Calculated properties

AuRbBr₄ in C2/c; DFT (PBE); total magnetic moment per atom: 0.00 Bohr magnetons per atom
Cs2SeI6 in Fm-3m; G₀W₀@r2SCAN (with r2SCAN's spin-orbit coupling added); computed spin-orbit-corrected G0W0 minimum direct gap: 1.92 eV; computed energy of the minimum direct gap above Eg in G₀W₀ with SO coupling: 0.35 eV
Bi₂Au₃Pd in R-3m; r2SCAN meta-GGA; atomic volume: 21.1 Å^3/atom
Al₂GaPN₄ in I-42m, constrained to the GaAl₂BN₄ lattice; r2SCAN meta-GGA; electronic density of states near the Fermi level (within about 0.2 eV): 0.278 states/eV per atom
Ga2Al2P3As in P3m1; DFT-LDA; atomic volume: 20.4 Å^3/atom
cubic diamond (C), (001) biaxial strain, ε = -1.6%; DFT (PBEsol); wavenumber of the lowest-lying optical phonon at the Brillouin zone centre (negative if imaginary): 1339 cm^-1; orientation-averaged phonon thermal conductivity at 300 K: 2701 W/(m·K); phonon thermal conductivity κph in the plane normal to c at 300 K: 2683 W/(m·K); c-axis phonon thermal conductivity κph at T = 300 K: 2737 W/(m·K); isotopically pure lattice thermal conductivity κ_pure at 300 K, averaged over x, y and z: 3656 W/(m·K) [measured: unstrained C (diamond, Fd-3m): thermal conductivity = 2000 W/(m K) (type I)]
BaNaSb in Pnma; r2SCAN+rVV10; me*: 0.38 m₀
cubic antiperovskite AuK₃O, (001) biaxial strain, ε = -0.5%; MACE-MPA-0+D3(BJ) (machine-learned potential); strain energy Es: 0.241 meV/atom; mean in-plane stress (negative in compression): -0.286 GPa
Ta₂AsP in P-6m2; PET-MAD-S 1.6 (machine-learned potential); bulk modulus B0: 164 GPa
CrSeBr in Pmmn; HSE06 hybrid DFT; computed smallest direct gap: 1.07 eV
Mg₃Sb₂ in P-3m1, at 2 GPa; DFT (PBEsol) (remark: doubtful: the gap is so narrow that the bands may be crossed or inverted); computed energy band gap: 0.11 eV [measured: Mg3Sb2 (hexagonal, P-3m1) at ambient pressure: band gap = 0.82 eV]
RhSbTe in P2₁3, gap: own, wavelength: 589, thickness: 500; r2SCAN with independent particles and r2SCAN's gap; independent-particle electronic dielectric constant: 23.17
Zn₄NbZr in F-43m; r2SCAN meta-GGA; total magnetic moment per atom: 0.00 Bohr magnetons per atom
Pt₂Si in I4/mmm, (001) biaxial strain, ε = +3%; PW91; computed energy band gap: 0.00 eV
HfAg₂Te₃ in C2/m; HSE06 hybrid DFT; computed smallest direct gap: 1.15 eV
SrZr(BO3)2 in R-3; r2SCAN+rVV10; total magnetic moment per atom: 0.00 Bohr magnetons per atom
NbTiCN in P3m1; r2SCAN meta-GGA; ρλ figure of merit for basal-plane transport: 11.02 10⁻¹⁶ Ω m²; c-axis resistivity scaling figure of merit (ρ0λ): 17.67 10⁻¹⁶ Ω m²
1T-TaS₂ in P-3m1, nanosheet, 2-layer slab; DFT-LDA; energy of cleavage: 0.30 J/m^2
OsAsTe in P2₁/c, non-spin-polarized; r2SCAN meta-GGA; density: 10.83 g/cm^3; cohesive energy: 4.55 eV per atom [measured: OsAsTe (arsenopyrite type, P21/c): density = 10.99 g/cm³ (298 K, X-ray density)]
AgBC₄N₄ in P-43m; HSE06 hybrid DFT; computed smallest direct gap: 6.09 eV
Hg3SeS3 in P-1; HSE06 hybrid DFT; computed energy band gap: 2.08 eV
Zn₁₂Nd₂SrBa₃ in Imm2; r2SCAN meta-GGA (remark: 4f levels left out); computed energy band gap: 0.00 eV
TiGeO₄ in P2/c; r2SCAN meta-GGA; total magnetic moment per atom: 0.00 Bohr magnetons per atom
AgSO₄ in C2/c; HSE06 hybrid DFT; site magnetic moment (max.): 0.55 μB; saturation magnetization: 0.00 T; energy advantage of parallel spin alignment over the best alternative arrangement: -1 meV per magnetic atom
LaYOs4 in F-43m; r2SCAN meta-GGA; density: 14.72 g/cm^3; E_hull (compound itself excluded from the hull): 100 meV/atom; cohesive energy: 6.88 eV per atom; density of states at the Fermi energy: 1.07 per eV per atom
BeU₂C₂ in I4/mmm; r2SCAN meta-GGA; atomic volume: 13.8 Å^3/atom
Ag₂SeO₃ in Cm; r2SCAN, averaged at 300 K; average hole effective mass: 1.79 m₀
PbSn₃Co₄Nb₄ in P-43m; DFT (PBEsol); atomic volume: 17.2 Å^3/atom
BeZr₂ in I4/mcm; r2SCAN meta-GGA; density: 5.88 g/cm^3; E_hull (compound itself excluded from the hull): 23 meV/atom; cohesive energy: 5.14 eV per atom; density of states at the Fermi energy: 0.78 per eV per atom
ZrSiO₄ in I4₁/amd; HISS; computed Eg (HISS): 7.43 eV; computed excess of the smallest direct bandgap over the fundamental bandgap at the HISS level: 0.31 eV [measured: band gap = 7.1 eV (estimate from synchrotron-excited luminescence spectra)]
HgCuSeBr in Pmma; r2SCAN+D4; density: 6.85 g/cm^3; E_hull (compound itself excluded from the hull): 22 meV/atom [measured: HgCuSeBr (orthorhombic): density = 6.9 g/cm³ (X-ray density from lattice parameters, X-ray diffraction)]
Zn₂SSe in P3m1, (0001) in-plane biaxial strain of +1.6%, no out-of-plane cell relaxation; SevenNet-0 (machine-learned potential); wavenumber of the lowest-lying optical phonon at the Brillouin zone centre (negative if imaginary): 68.22 cm^-1